DFT results

At the DFT-r2SCAN level, Sr2Zn2O2TeSe [P3m1] (at 300 K) shows a median phonon MFP for thermal transport of 18 nm, a median heat-carrier speed of 2.0 km/s and a median phonon scattering time for heat-carrying modes of 9.5 ps. At the DFT-HSE06 level, rhombohedral Li4Ta3NbO12 [R3] shows a calculated E_gap with SO coupling of 5.13 eV. Experimentally, LiNb0.25Ta0.75O3 (alloy, R3c) has a band gap of 4.18 eV (diffuse reflectance). At the r2SCAN+rVV10 level, orthorhombic AlPSe4 [I222] shows a bulk elastic modulus of 15 GPa. At the DFT-r2SCAN level, monoclinic TlCoHfS3 [P21/m] shows an E_hull of 4 meV atom⁻¹, a cohesive energy Ec of 4.79 eV atom⁻¹, a mass density of 6.68 g/cm^3 and a spin-orbit-corrected formation energy per atom of -1.092 eV atom⁻¹. According to r2SCAN+rVV10, triclinic C9H13Cl2CoNS2 [P-1] has a Co quadrupolar coupling magnitude of 113 MHz and a highest Co NQR frequency of 22.3 MHz. At the DFT-PBEsol level, tetragonal Sr2LiAl7 [P-4m2] shows a G_VRH of 34.90 GPa, a Young's modulus (Voigt–Reuss–Hill average) of 85.48 GPa, an elastic tensor component C11 of 86.56 GPa, an elastic tensor component C12 of 30.96 GPa, an elastic tensor component C13 of 31.78 GPa and an elastic tensor component C33 of 105.5 GPa. At the r2SCAN+U level, cubic K3MoF6 [Fm-3m] shows an effective density of states in the valence band at room temperature of 3e+21 per cm³ and a valence-band separation Ev1 − Ev2 within the VBM spin channel of 0.00 eV. At the r2SCAN with HSE06 band edges level, a V3Si contact on In2AsP (001) (remark: this method failed a lab check: a barrier's change between two contacts on one III–V crystal; this method failed a lab check: a barrier's change between two nitrides or other such compounds on Si or Ge) shows an electron barrier height of -0.0557 eV and a hole barrier height of 0.806 eV.